At the PET-OMat-S (machine-learned potential) level, stishovite (SiO2) (P4_2/mnm, no. 136) (under an applied pressure of 5 GPa) shows a polycrystalline shear modulus in the Voigt-Reuss-Hill approximation of 197.8 GPa, a VRH-averaged elastic modulus E of 483.4 GPa, a single-crystal elastic constant C11 of 391.0 GPa, a single-crystal elastic constant C12 of 211.9 GPa, a single-crystal elastic constant C13 of 191.2 GPa and a single-crystal elastic constant C33 of 712.2 GPa. When SiO2 (P42/mnm) at ambient pressure is measured, the shear modulus is 228 GPa (Brillouin scattering), the C11 is 455 GPa (single crystal, Brillouin scattering) and the C12 is 199 GPa (single crystal, Brillouin scattering). When SiO2 (stishovite (rutile structure), P42/mnm) at ambient pressure is measured, the C13 is 203 GPa (298 K). When SiO2 (stishovite, P42/mnm) at ambient pressure is measured, the Young's modulus is 536.2 GPa and the C33 is 775 GPa (Brillouin scattering).

At the EAM (force field) level, CoCuAl2 (Fm-3m) shows a polycrystalline shear modulus in the Voigt-Reuss-Hill approximation of 21.36 GPa, a VRH-averaged elastic modulus E of 58.88 GPa, a single-crystal elastic constant C11 of 82.93 GPa, a single-crystal elastic constant C12 of 79.39 GPa, a single-crystal elastic constant C44 of 62.93 GPa and a ν_VRH of 0.378.

At the PBEsol level, rhombohedral GeTe shows a polycrystalline shear modulus in the Voigt-Reuss-Hill approximation of 33.24 GPa, a VRH-averaged elastic modulus E of 79.79 GPa, a single-crystal elastic constant C11 of 106.8 GPa, a single-crystal elastic constant C12 of 18.30 GPa and a single-crystal elastic constant C13 of 26.15 GPa. In the lab, it shows a shear modulus of 23.4 GPa (ultrasonic pulse-echo time of flight) and a Young's modulus of 50.9 GPa (resonant ultrasound spectroscopy at room temperature).

According to PBEsol, half-Heusler LuPtSb (F-43m, no. 216) has a polycrystalline shear modulus in the Voigt-Reuss-Hill approximation of 54.20 GPa, a VRH-averaged elastic modulus E of 140.5 GPa, a single-crystal elastic constant C11 of 179.8 GPa, a single-crystal elastic constant C12 of 82.35 GPa, a single-crystal elastic constant C44 of 58.18 GPa and a maximum zone-centre vibrational frequency of the computational cell of 175.4 1/cm.

According to SevenNet-0 (machine-learned potential), tetragonal TiHfCAs (P4/mmm, no. 123) has a polycrystalline shear modulus in the Voigt-Reuss-Hill approximation of 83.92 GPa, a VRH-averaged elastic modulus E of 219.7 GPa, a single-crystal elastic constant C11 of 269.2 GPa, a single-crystal elastic constant C12 of 183.2 GPa, a single-crystal elastic constant C13 of 85.60 GPa and a single-crystal elastic constant C33 of 493.2 GPa.

According to PET-OMat-S (machine-learned potential), tetragonal Ni3Cu3Al2 (P-4m2, no. 115) has a polycrystalline shear modulus in the Voigt-Reuss-Hill approximation of 62.29 GPa, a VRH-averaged elastic modulus E of 165.1 GPa, a single-crystal elastic constant C11 of 214.9 GPa, a single-crystal elastic constant C12 of 112.2 GPa, a single-crystal elastic constant C13 of 143.4 GPa and a single-crystal elastic constant C33 of 186.8 GPa.

According to PBEsol, InAlO3 (R3m) (+2.4% biaxial strain in the (0001) plane) has a polycrystalline shear modulus in the Voigt-Reuss-Hill approximation of 82.52 GPa, a VRH-averaged elastic modulus E of 214.0 GPa, a single-crystal elastic constant C11 of 262.3 GPa, a single-crystal elastic constant C12 of 125.7 GPa and a single-crystal elastic constant C13 of 127.2 GPa.

According to PBEsol, delafossite CuRhO2 (R-3m, no. 166) has a polycrystalline shear modulus in the Voigt-Reuss-Hill approximation of 46.19 GPa, a VRH-averaged elastic modulus E of 128.1 GPa, a single-crystal elastic constant C11 of 235.2 GPa, a single-crystal elastic constant C12 of 114.4 GPa and a single-crystal elastic constant C13 of 171.6 GPa.

According to PET-OMAD-S (machine-learned potential), Heusler ZrAu2In has a polycrystalline shear modulus in the Voigt-Reuss-Hill approximation of 24.99 GPa, a VRH-averaged elastic modulus E of 70.40 GPa, a single-crystal elastic constant C11 of 138.8 GPa, a single-crystal elastic constant C12 of 123.6 GPa, a single-crystal elastic constant C44 of 52.26 GPa and a ν_VRH of 0.409.

At the PBEsol level, rock-salt PbS shows a polycrystalline shear modulus in the Voigt-Reuss-Hill approximation of 33.17 GPa, a VRH-averaged elastic modulus E of 84.11 GPa, a single-crystal elastic constant C11 of 149.3 GPa, a single-crystal elastic constant C12 of 15.90 GPa and a single-crystal elastic constant C44 of 19.94 GPa. Experimentally, PbS (Fm-3m) has a shear modulus of 34.3 GPa (isotropic-solid value), a Young's modulus of 70.2 GPa (300 K, from measured sound speeds, ultrasonic pulse-echo), a C11 of 127 GPa (galena, single crystal, 298 K), a C12 of 28.9 GPa (galena, 298 K) and a C44 of 25 GPa (single crystal).

According to PBEsol, tetragonal NbN (I4_1md, no. 109) has a polycrystalline shear modulus in the Voigt-Reuss-Hill approximation of 249.8 GPa, a VRH-averaged elastic modulus E of 601.7 GPa, a single-crystal elastic constant C11 of 732.6 GPa, a single-crystal elastic constant C12 of 158.6 GPa and a single-crystal elastic constant C13 of 154.9 GPa. As measured, NbN (hexagonal epsilon, P63/mmc) has a shear modulus of 201 GPa (ceramic, 300 K, ultrasonic measurements). As measured, NbN (ε, hexagonal, P63/mmc) has a Young's modulus of 480 GPa.

At the PBEsol level, Cu3Au-type PtCu3 (under an applied pressure of 1.5 GPa) shows a polycrystalline shear modulus in the Voigt-Reuss-Hill approximation of 63.88 GPa, a VRH-averaged elastic modulus E of 173.6 GPa, a single-crystal elastic constant C11 of 252.1 GPa, a single-crystal elastic constant C12 of 180.8 GPa, a single-crystal elastic constant C44 of 94.37 GPa and a ν_VRH of 0.359.

At the MACE-MPA-0 (machine-learned potential) level, rhombohedral ZnSnO3 (R32, no. 155) shows a polycrystalline shear modulus in the Voigt-Reuss-Hill approximation of 49.77 GPa, a VRH-averaged elastic modulus E of 135.0 GPa, a single-crystal elastic constant C11 of 246.5 GPa, a single-crystal elastic constant C12 of 141.7 GPa, a single-crystal elastic constant C13 of 101.0 GPa and a single-crystal elastic constant C33 of 238.2 GPa.

According to PBE, BaSrHf2O6 (Fm-3m) has a polycrystalline shear modulus in the Voigt-Reuss-Hill approximation of 101.0 GPa, a VRH-averaged elastic modulus E of 250.8 GPa, a maximum zone-centre vibrational frequency of the computational cell of 816.5 1/cm, a ν_VRH of 0.241, a longitudinal wave speed c_L in a polycrystal of 6.170 km/s and a polycrystalline shear wave velocity of 3.603 km/s.

At the PET-OMAD-S (machine-learned potential) level, Cu4Br3Cl (P-43m) shows a polycrystalline shear modulus in the Voigt-Reuss-Hill approximation of 11.05 GPa, a VRH-averaged elastic modulus E of 31.12 GPa, a maximum zone-centre vibrational frequency of the computational cell of 226.1 1/cm, a mixing energy relative to CuBr and CuCl in the F-43m structure of 2.662 meV per atom, a ν_VRH of 0.408 and a longitudinal wave speed c_L in a polycrystal of 3.676 km/s.

According to PET-OMAD-S (machine-learned potential), Al3N2P (Imm2) has a polycrystalline shear modulus in the Voigt-Reuss-Hill approximation of 83.24 GPa, a VRH-averaged elastic modulus E of 209.0 GPa, a ν_VRH of 0.255, an estimated Vickers hardness (empirical correlation) of 12.57 GPa, a longitudinal wave speed c_L in a polycrystal of 9.250 km/s and a polycrystalline shear wave velocity of 5.302 km/s.

According to PBEsol, cubic ordered RbI0.75Cl0.25 (Pm-3m, no. 221) has a polycrystalline shear modulus in the Voigt-Reuss-Hill approximation of 5.77 GPa, a VRH-averaged elastic modulus E of 14.87 GPa, a maximum zone-centre vibrational frequency of the computational cell of 90.78 1/cm, a mixing energy relative to RbCl and RbI in the Fm-3m structure of 30.75 meV per atom, a ν_VRH of 0.289 and a longitudinal wave speed c_L in a polycrystal of 2.381 km/s.

At the PBEsol level, Ge3Si (P-4m2) (+3% biaxial strain in the (001) plane) shows a polycrystalline shear modulus in the Voigt-Reuss-Hill approximation of 48.75 GPa, a VRH-averaged elastic modulus E of 115.9 GPa, a single-crystal elastic constant C11 of 127.9 GPa, a single-crystal elastic constant C12 of 17.12 GPa, a single-crystal elastic constant C13 of 41.89 GPa and a single-crystal elastic constant C33 of 100.6 GPa.

At the PBEsol level, cubic C (Fd-3m, no. 227) (under an applied pressure of 12 GPa) shows a polycrystalline shear modulus in the Voigt-Reuss-Hill approximation of 549.8 GPa, a VRH-averaged elastic modulus E of 1203 GPa, a single-crystal elastic constant C11 of 1129 GPa, a single-crystal elastic constant C12 of 176.4 GPa and a single-crystal elastic constant C44 of 605.2 GPa. Experimentally, C (Fd-3m) at ambient pressure has a C12 of 124 GPa (single crystal, 300 K) and a C44 of 578 GPa (single crystal, 300 K). Experimentally, C (diamond, Fd-3m) at ambient pressure has a shear modulus of 535 GPa (isotropic average), a Young's modulus of 1200 GPa (298 K) and a C11 of 1076 GPa (single crystal, 298 K, adiabatic).

At the PBEsol level, K2Li2TeS (Imma) shows a polycrystalline shear modulus in the Voigt-Reuss-Hill approximation of 13.73 GPa, a VRH-averaged elastic modulus E of 34.09 GPa, a maximum zone-centre vibrational frequency of the computational cell of 376.7 1/cm, a mixing energy relative to KLiTe and KLiS in the P4/nmm structure of 28.65 meV per atom, a ν_VRH of 0.242 and a longitudinal wave speed c_L in a polycrystal of 3.832 km/s.

At the PET-MAD-S 1.6 (machine-learned potential) level, tetragonal NbRuPtIr (P4mm, no. 99) shows a polycrystalline shear modulus in the Voigt-Reuss-Hill approximation of 86.10 GPa, a VRH-averaged elastic modulus E of 230.6 GPa, a single-crystal elastic constant C11 of 438.2 GPa, a single-crystal elastic constant C12 of 98.95 GPa, a single-crystal elastic constant C13 of 174.0 GPa and a single-crystal elastic constant C33 of 382.2 GPa.

At the PET-OMAD-S (machine-learned potential) level, SrPbF4 (P4/mmm) shows a polycrystalline shear modulus in the Voigt-Reuss-Hill approximation of 24.97 GPa, a VRH-averaged elastic modulus E of 67.38 GPa, a maximum zone-centre vibrational frequency of the computational cell of 329.3 1/cm, a ν_VRH of 0.349, a longitudinal wave speed c_L in a polycrystal of 4.163 km/s and a polycrystalline shear wave velocity of 2.005 km/s.

At the PET-OMAD-S (machine-learned potential) level, C40 VSi2 shows a polycrystalline shear modulus in the Voigt-Reuss-Hill approximation of 137.8 GPa, a VRH-averaged elastic modulus E of 328.0 GPa, a single-crystal elastic constant C11 of 359.1 GPa, a single-crystal elastic constant C12 of 57.66 GPa, a single-crystal elastic constant C13 of 90.49 GPa and a single-crystal elastic constant C33 of 396.5 GPa. As measured, it has a shear modulus of 147.9 GPa (single crystal, Hill average of measured single-crystal elastic constants), a Young's modulus of 342.6 GPa (single crystal, Hill average of measured single-crystal elastic constants), a C11 of 357.8 GPa (experimental value quoted from Chu et al. 1996), a C12 of 50.6 GPa (experimental value quoted from Chu et al. 1996), a C13 of 68.1 GPa (experimental value quoted from Chu et al. 1996) and a C33 of 422.3 GPa (experimental value quoted from Chu et al. 1996).

According to PET-OMAD-S (machine-learned potential), orthorhombic NbTiMo2 (Cmmm, no. 65) has a polycrystalline shear modulus in the Voigt-Reuss-Hill approximation of 48.18 GPa, a VRH-averaged elastic modulus E of 133.0 GPa, a ν_VRH of 0.380, a longitudinal wave speed c_L in a polycrystal of 5.345 km/s, a polycrystalline shear wave velocity of 2.351 km/s and a Debye temperature (elastic) of 314.6 K.